formula & symmetry & case & experiment & method & remark & result \\
\hline
rhombohedral AuGaS$_2$ & R$\bar{3}$m, no. 166 & As$_\text{S}$, 1 in every 14 substituted & - & hybrid DFT (HSE06) & - & computed widest gap near the Fermi level 1.148 eV; computed gap between filled and empty levels 0.000 eV \\
tetragonal thallium indium telluride & I4/mcm, no. 140 & - & volume 32.38 Å³/atom (diffraction) & DFT-PBEsol & - & volume 31.5 Å³/atom \\
HfSn2ZrSe8 & P3m1 & - & - & rev-vdW-DF2 & - & computed band gap 0.31 eV \\
Tl2MnBr5 & Cm & - & - & r²SCAN+U+rVV10 shifted to the HSE06 gap & - & refractive index at long wavelengths 2.48; electronic permittivity 6.16; refractive index at 589 nm 1.67; birefringence at long wavelengths 0.514; birefringence at 589 nm 0.331; onset of direct absorption at 1 per μm 1.33 eV \\
tetragonal MoRh$_2$Zn & P4/mmm, no. 123 & - & - & DFT (r2SCAN) & - & superconducting gap 0.20 meV; gap spread 160 %; London penetration depth 37 nm; coherence length 450 nm; Sommerfeld coefficient with phonon enhancement 8.0 mJ/(K² mol of formula units); states of both spins at Fermi level 0.57 per eV per atom \\
MoPt2-type CrNi$_2$ & Immm, no. 71 & - & - & DFT (r2SCAN) & - & formation energy 0.11 eV/atom \\
BaBi5 & Cmmm & - & - & r²SCAN+rVV10 & - & mean Bader charge (Ba) 1.20 e; mean Bader charge (Bi) -0.24 e \\
orthorhombic Zr$_3$AlC & Cmcm, no. 63 & - & - & DFT (r2SCAN) & - & volume 18.2 Å³/atom \\
BaSnGe3O9 & P-6c2 & - & - & DFT (r2SCAN) & - & elastic constant (C11) 151 GPa; elastic constant (C12) 65.9 GPa; elastic constant (C13) 79.0 GPa; elastic constant (C33) 186 GPa; elastic constant (C44) 40.3 GPa \\
PdPtNi2Ge2 & P4mm & - & - & DFT (r2SCAN) & - & formation energy -0.41 eV/atom \\
tetragonal ordered Hf$_{0.5}$Ti$_{0.5}$O$_2$ & I$\bar{4}$m2, no. 119 & p-type conduction & - & HSE06 + SOC & - & Seebeck coefficient at 300 K (doping 1e+18 per cm³) 676 μV/K; Seebeck coefficient at 300 K (doping 1e+19 per cm³) 478 μV/K; Seebeck coefficient at 300 K (doping 1e+20 per cm³) 283 μV/K; Seebeck coefficient at 300 K (doping 1e+21 per cm³) 114 μV/K \\
tetragonal Sr$_2$Ni$_4$SnSb$_3$ & P$\bar{4}$m2, no. 115 & - & - & DFT (r2SCAN) & - & volume 20.5 Å³/atom \\
orthorhombic ScZrGe$_4$ & Amm2, no. 38 & - & - & DFT (r2SCAN) & - & elastic constant (C44) 74.3 GPa; elastic constant (C55) 83.1 GPa; elastic constant (C66) 97.8 GPa \\
F-43m NbFeSb(110) on Fm-3m ZrO2(110) & - & - & - & r²SCAN+rVV10 & - & work of separation 1.78 J/m²; shortest distance across 1.96 Å; interface dipole 1.34 eV \\
Heusler Co$_2$MnGa & - & +3.6% equibiaxial strain in (001), other strain components zero & unstrained Co2MnGa (L21, Fm-3m): ordered moment 3 μB (for Mn) & DFT-PBEsol & - & density of states within about 0.2 eV of the Fermi level 0.706 states/eV per atom; mean Fermi velocity 1.815 10⁵ m/s; spin polarisation near the Fermi level 53.08 %; largest spin moment on one atom 2.768 μB; energy relative to the unstrained cell 37.85 meV/atom; mean in-plane stress, positive in tension 13.81 GPa \\
GeTe2 & I-42d & - & - & r²SCAN+rVV10 and r²SCAN & signs depend on the cell's orientation & piezoelectric strain coefficient (d14) -4.1 pC/N; piezoelectric strain coefficient (d36) 11.2 pC/N \\